Computed values

HfZn2 on InAs(001) | r2SCAN with HSE06 band edges (remark: this method failed its lab check) | φ_Bn -0.56 eV | φ_Bp 0.81 eV
CaSi2B2O8 (Pnma) | r²SCAN (remark: without LO-TO splitting) | maximum zone-center phonon frequency (no LO-TO splitting) 1177 cm^-1; vs experiment: highest zone-centre phonon = 1175 cm⁻¹ (Raman)
Cu5Sb (Cmmm) | r²SCAN | ε″ (interband, 0.5 eV) 46 | ε″ (interband, 0.75 eV) 26 | ε″ (interband, 1 eV) 18 | ε″ (interband, 1.25 eV) 15 | ε″ (interband, 1.5 eV) 16 | ε″ (interband, 2 eV) 12
amorphous Al–Si–O (25 at.% Al, 12.5 at.% Si and 62.5 at.% O), H-on-O substitution (H_O), site-averaged | HSE06 (remark: this method missed its lab check; a learned potential made the glass; HSE06 spreads holes too much in silica; only 2 of 6 sites gave a value) | vertical transition level (-1 → 0) relative to the valence band maximum 1.22 eV | -1 → 0 charge transition level below the conduction band bottom, atoms fixed in the relaxed structure of charge state -1 4.52 eV
La3GeS2 (C2/m), ordered C2/m structure | HSE06 (remark: doubtful: it includes the strain energy of another functional's geometry) | formation energy from the elements -1.94 eV atom⁻¹
Cs2Hg2SnCl4 (I4/mmm) | r2SCAN+rVV10 | wavelength of the reflectance dip 520 nm | reflectance at the dip 13 %
UH8C14O6 (C2/m) | r2SCAN+rVV10 | formation energy relative to the convex hull 191 meV/atom | E_coh 5.80 eV atom⁻¹ | calculated density 2.63 g/cc | formation energy with SOC -0.638 eV atom⁻¹
NiTi2O5 (Cmcm) | r²SCAN | maximum magnetic moment on an individual atom 1.61 Bohr magnetons | magnetic polarization J 0.00 T | energy by which FM order is favored over the best competing order -4 meV per magnetic atom
K5AgCl6 (C2/m) | r2SCAN+rVV10 | formation energy from the elements -1.99 eV atom⁻¹
InOF (indium oxide fluoride) (Fddd) | r²SCAN | dν/dP of the highest-wavenumber mode 6.0 cm-1/GPa | γ_i of the highest-frequency mode 1.54 | minimum Grüneisen coefficient of vibrational modes with wavenumbers of at least 50 cm-1 -7.4 | B 158 GPa
VNi6Si (P4/mmm) | r²SCAN | magnetic polarization J 0.057 T | Fermi-level spin polarization 44 %
Sc4GeSe2O (P2/m) | MACE-MPA-0 (machine-learned potential) | lowest optical phonon frequency at Γ (imaginary shown as negative) 81.12 cm^-1
Sr5Pd2In (I4/mcm) | r²SCAN | palladium electric field gradient (V_zz) -6.82 ×10²¹ V/m² | EFG asymmetry parameter η at the Pd site 0.06 | size of the Pd NMR quadrupolar coupling C_Q 109 MHz | frequency of the uppermost Pd NQR line 32.6 MHz | indium electric field gradient (V_zz) -0.33 ×10²¹ V/m² | EFG asymmetry parameter η at the In site 0.00
Ti2RhPt5 (Pbam) | r²SCAN | electronic DOS at the Fermi energy 0.45 per eV per atom
hexagonal VP (10-10)/tetragonal FePt (001) interface | r2SCAN+rVV10 | work of separation 4.04 J m-2 | minimum interfacial distance 2.21 Å | interfacial contact potential 0.382 eV
MnV2Te4 (C2/m) | r²SCAN | electronic DOS at the Fermi energy 0.27 per eV per atom
CsCoPuCl6 (C2) | r2SCAN+U | cesium electric field gradient (V_zz) -5.52 ×10²¹ V/m² | EFG asymmetry parameter η at the Cs site 0.09 | size of the Cs NMR quadrupolar coupling C_Q 0.458 MHz | frequency of the uppermost Cs NQR line 0.098 MHz | cobalt electric field gradient (V_zz) 7.86 ×10²¹ V/m² | EFG asymmetry parameter η at the Co site 0.13
amorphous Si–C–H (29 at.% Si, 42 at.% C and 29 at.% H, 2.034 g/cc) | r2SCAN+rVV10 (remark: a learned potential made the glass) | minimum thermal conductivity at 300 K (Cahill-Pohl model) 1.5 W/(m K) | κ_min (Cahill-Pohl, high-T limit) 2.2 W/(m K) | longitudinal wave velocity 8.60 km s⁻¹ | transverse sound velocity 5.36 km s⁻¹
Sc10MnRu (P-1) | MACE-MPA-0 (machine-learned potential) | lowest optical phonon frequency at Γ (imaginary shown as negative) 96.62 cm^-1
SmBi2O4I (P4/mmm) | r²SCAN | bismuth electric field gradient (V_zz) -18.8 ×10²¹ V/m² | EFG asymmetry parameter η at the Bi site 0.00 | size of the Bi NMR quadrupolar coupling C_Q 192 MHz | frequency of the uppermost Bi NQR line 32.0 MHz | oxygen electric field gradient (V_zz) 7.18 ×10²¹ V/m² | EFG asymmetry parameter η at the O site 0.81
NiCu3 (P-6m2) | r²SCAN (remark: metallic, and in good metals electrons carry most of the heat) | ratio of bulk modulus to shear modulus 2.74 | P-wave velocity V_P 5.33 km s⁻¹ | transverse speed of sound 2.64 km s⁻¹ | mean sound speed 2.96 km s⁻¹ | characteristic Debye temperature Θ 395 K | glass limit of κ_lat 1.2 W/(m K)
largely disordered Ba3Pt on amorphous HfO2 with 2 O/nm² between them | r2SCAN with HSE06 band edges (remark: a learned potential made the glass; doubtful) | φ_Bp 4.637 eV
ordered Mg0.2Cd0.8O (I4/m), -2% equibiaxial strain in (100) | SevenNet-0 (machine-learned potential) | strain energy 5.759 meV/atom | mean biaxial stress (tension positive) -3.635 GPa
wurtzite zinc telluride (P6_3mc), -2% axial strain in the [11-20] direction | HSE06 | volume per atom 28.7 Å³ per atom; vs experiment: unstrained ZnTe (P63mc): volume = 27.59 Å³/atom (diffraction)